Computed values

[PBE0@PBE] trigonal InAl2N3 (space group P-3m1, no. 164), on the lattice of GaAl2N3: calculated direct band gap = 6.087 eV
[HSE06@PBE] Lu2ZnS4 (space group Fd-3m), on the lattice of Lu2CdS4: calculated direct band gap = 1.787 eV [measured: unstrained Lu2ZnS4 (olivine type, Pnma): band gap 3.7 eV]
[HSE06@PBE] MgGeN2 (space group R3m), +1.2% biaxial strain in the (0001) plane: calculated direct band gap = 1.303 eV [measured: MgGeN2 (Pna21): band gap 4.28 eV (film, optical transmittance)]
[HSE06@PBE] orthorhombic ordered Sn0.25Ge0.5Si0.25O2 (space group Cmm2, no. 35), -1% biaxial strain in the (001) plane: calculated direct band gap = 3.323 eV
[HSEsol] double perovskite barium indium niobate: calculated direct band gap = 5.131 eV
[GW (G0W0 from PBE)] antifluorite lithium telluride (space group Fm-3m, no. 225), at 4.5 GPa: calculated direct band gap = 5.148 eV
[PBEsol+D3] GaAlN2 (space group P3m1), +2% biaxial strain in the (11-20) plane: calculated direct band gap = 2.523 eV
[PBE0@PBE] zinc-blende silicon carbide: calculated direct band gap = 6.415 eV [measured: smallest direct gap 5.8 eV (3C, X5v-X1c critical point transition, assigned with band calculation, reflectivity)]
[HSE06@PBE] bromargyrite (silver bromide): calculated direct band gap = 3.834 eV [measured: AgBr (phase not stated): smallest direct gap 4.44 eV (4.2 K, exciton peak plus binding energy, optical absorption)]
[SCAN] rock-salt PbSe (space group Fm-3m), -1% biaxial strain in the (111) plane: calculated direct band gap = 0.523 eV [measured: unstrained PbSe (rocksalt, Fm-3m): smallest direct gap 0.29 eV (300 K, direct)]
[HSE06@PBE] tetragonal InBN2 (space group P-4m2, no. 115), -3% biaxial strain in the (001) plane: calculated direct band gap = 1.876 eV
[HSE06@PBE] GaAl2PSb2 (space group Cm): calculated direct band gap = 1.466 eV
[GW (G0W0 from PBE)] hexagonal lanthanum oxide, at 10 GPa: calculated direct band gap = 5.338 eV [measured: La2O3 (C-form, Ia-3): optical gap 5.6 eV (film, onset of strong absorption, UV absorption edge)]
[GW (G0W0 from PBEsol)] rutile germanium dioxide (space group P42/mnm, no. 136): calculated direct band gap = 3.652 eV [measured: band gap 4.68 eV (rutile, 10 K, optical absorption)]
[PBE0] tetragonal AlBP2 (space group P-4m2, no. 115), +2% uniaxial strain along [100], other dimensions held: calculated direct band gap = 2.111 eV
[PBE+D3] AlGa3O6 (space group R3), +1.6% biaxial strain in the (10-10) plane, other dimensions held: calculated direct band gap = 3.094 eV [measured: Al0.5Ga1.5O3 (alloy, monoclinic beta, C2/m): band gap 5.15 eV (film, XPS energy loss onset)]
[GW (G0W0 from PBE)] orthorhombic ordered Hf0.5Ti0.5O2 (space group Cmmm, no. 65): calculated direct band gap = 3.741 eV
[PBE0] zinc-blende CdTe (space group F-43m), at 2 GPa: calculated direct band gap = 2.259 eV [measured: CdTe (F-43m) at ambient pressure: band gap 1.45 eV (298 K)]
[PBEsol] cubic boron arsenide, +0.8% uniaxial strain along [001]: calculated direct band gap = 3.205 eV [measured: unstrained BAs (zinc blende, F-43m): smallest direct gap 4.12 eV (300 K, spectroscopic ellipsometry)]
[PBEsol] orthorhombic Y2ScTaO7 (space group Cmmm, no. 65), on the lattice of La2ScTaO7: calculated direct band gap = 2.851 eV
[GW (G0W0 from PBE)] Sc2YAlO6 (space group R3): calculated direct band gap = 6.666 eV
[PBE] rhombohedral thallium bismuth sulfide (space group R-3m, no. 166): calculated direct band gap = 0.437 eV [measured: band gap 0.4 eV]
[r2SCAN] tetragonal TlCuO (space group P4322, no. 95): calculated direct band gap = 0.751 eV
[HSE06@PBE] rock-salt lithium chloride (space group Fm-3m, no. 225), +3.6% biaxial strain in the (001) plane: calculated direct band gap = 7.515 eV [measured: unstrained LiCl (NaCl structure, Fm-3m): band gap 9.4 eV]
[LDA] wurtzite boron nitride, +2% uniaxial strain along [1-100], other dimensions held: calculated direct band gap = 7.869 eV [measured: BN (hexagonal (layered), P63/mmc): smallest direct gap 6.42 eV (film, 300 K, photocurrent excitation spectroscopy)]
[PBE0] B1 calcium selenide, -3% biaxial strain in the (001) plane: calculated direct band gap = 4.512 eV [measured: unstrained CaSe (NaCl structure, Fm-3m): smallest direct gap 4.9 eV (2 K, at X)]
[PBEsol] tetragonal lanthanum oxychloride (space group P4/nmm, no. 129), at 1.5 GPa: calculated direct band gap = 3.907 eV
[PBE] indium bismuthide, (110) slab, about 10 Å thick, with As for the outermost Bi: calculated direct band gap = 0.162 eV
[WC] tetragonal TiSiC2 (space group P-4m2, no. 115): calculated direct band gap = 0.373 eV
[HSE06@PBE] trigonal SrGaSnH (space group P3m1, no. 156): calculated direct band gap = 1.157 eV
[HSE06] marcasite-type iron diselenide (space group Pnnm, no. 58), +2.4% biaxial strain in the (100) plane: calculated direct band gap = 2.166 eV
[B3PW91] rock-salt BaSe (space group Fm-3m): calculated direct band gap = 3.502 eV [measured: smallest direct gap 3.66 eV (NaCl type, single crystal, 2 K, direct gap at X point)]